Simulation summary

[DFT (r2SCAN)] CaGe2IrPt (space group P4/nmm): elastic stiffness constant C11 = 196 GPa, elastic stiffness constant C12 = 97.8 GPa, elastic stiffness constant C13 = 110 GPa, elastic stiffness constant C33 = 188 GPa, elastic stiffness constant C44 = 48.1 GPa, elastic stiffness constant C66 = 61.8 GPa
[DFT (r2SCAN)] Ag3Br2F6P (space group C2/m): elastic stiffness constant C46 = 0.9 GPa
[DFT (r2SCAN)] NPtTi2V (space group P4/mmm): elastic stiffness constant C11 = 413 GPa, elastic stiffness constant C12 = 129 GPa, elastic stiffness constant C13 = 109 GPa, elastic stiffness constant C33 = 439 GPa, elastic stiffness constant C44 = 95.6 GPa, elastic stiffness constant C66 = 124 GPa
[r2SCAN+U] Ca3ZnCoO6 (space group C2/c): elastic stiffness constant C44 = 67.8 GPa, elastic stiffness constant C55 = 99.9 GPa, elastic stiffness constant C66 = 60.4 GPa, elastic stiffness constant C15 = 31.0 GPa, elastic stiffness constant C25 = -10.4 GPa, elastic stiffness constant C35 = 4.0 GPa
[r2SCAN+U+rVV10] C12H18MnO14S2 (space group P-1): elastic stiffness constant C44 = 11.2 GPa, elastic stiffness constant C55 = 16.3 GPa, elastic stiffness constant C66 = 13.2 GPa, elastic stiffness constant C14 = 3.9 GPa, elastic stiffness constant C15 = -3.0 GPa, elastic stiffness constant C16 = 10.9 GPa
[DFT (r2SCAN)] Ti4ZnC2 (space group Cmcm): elastic stiffness constant C44 = 81.2 GPa, elastic stiffness constant C55 = 133 GPa, elastic stiffness constant C66 = 156 GPa
[DFT (r2SCAN)] ordered BaFe2As0.5P1.5 (space group Amm2): elastic stiffness constant C44 = 39.3 GPa, elastic stiffness constant C55 = 43.3 GPa, elastic stiffness constant C66 = 54.9 GPa
[DFT (r2SCAN)] Cu7GaAl4 (space group P-1): elastic stiffness constant C24 = -1.7 GPa, elastic stiffness constant C25 = 10.7 GPa, elastic stiffness constant C26 = -2.1 GPa, elastic stiffness constant C34 = -0.6 GPa, elastic stiffness constant C35 = -0.4 GPa, elastic stiffness constant C36 = -4.3 GPa
[DFT (r2SCAN)] VMoAs2 (space group Pmc21): elastic stiffness constant C11 = 187 GPa, elastic stiffness constant C12 = 70.8 GPa, elastic stiffness constant C13 = 89.2 GPa, elastic stiffness constant C22 = 249 GPa, elastic stiffness constant C23 = 102 GPa, elastic stiffness constant C33 = 230 GPa
[DFT (r2SCAN)] GaHo3S6 (space group Cmc2_1): elastic stiffness constant C11 = 148 GPa, elastic stiffness constant C12 = 38.7 GPa, elastic stiffness constant C13 = 45.1 GPa, elastic stiffness constant C22 = 121 GPa, elastic stiffness constant C23 = 36.2 GPa, elastic stiffness constant C33 = 147 GPa
[r2SCAN+rVV10] C14H10F2N2 (space group P21/c): elastic stiffness constant C11 = 17.2 GPa, elastic stiffness constant C12 = 5.0 GPa, elastic stiffness constant C13 = 8.6 GPa, elastic stiffness constant C22 = 45.5 GPa, elastic stiffness constant C23 = 11.9 GPa, elastic stiffness constant C33 = 17.1 GPa
[DFT (r2SCAN)] RuTiZn (space group I4mm): elastic stiffness constant C11 = 279 GPa, elastic stiffness constant C12 = 148 GPa, elastic stiffness constant C13 = 123 GPa, elastic stiffness constant C33 = 237 GPa, elastic stiffness constant C44 = 101 GPa, elastic stiffness constant C66 = 139 GPa
[DFT (r2SCAN)] AlB2-type zirconium diboride: elastic stiffness constant C11 = 577 GPa, elastic stiffness constant C12 = 55.4 GPa, elastic stiffness constant C13 = 122 GPa, elastic stiffness constant C33 = 441 GPa, elastic stiffness constant C44 = 256 GPa; vs observed: C11 567.8 GPa (single crystal, 300 K), C12 56.9 GPa (single crystal, 300 K), C13 120.5 GPa (single crystal, 300 K), C33 436 GPa (single crystal, 300 K, rectangular parallelepiped resonance), C44 247.5 GPa (single crystal, 300 K)
[r2SCAN+rVV10] W2SeS3 (space group Pm): elastic stiffness constant C46 = -3.7 GPa
[DFT (r2SCAN)] NiSi3Sm (space group Cmmm): elastic stiffness constant C44 = 93.3 GPa, elastic stiffness constant C55 = 81.5 GPa, elastic stiffness constant C66 = 101 GPa
[DFT (r2SCAN)] Fe5P3Y (space group Pnma): elastic stiffness constant C11 = 193 GPa, elastic stiffness constant C12 = 117 GPa, elastic stiffness constant C13 = 47.7 GPa, elastic stiffness constant C22 = 215 GPa, elastic stiffness constant C23 = 99.5 GPa, elastic stiffness constant C33 = 229 GPa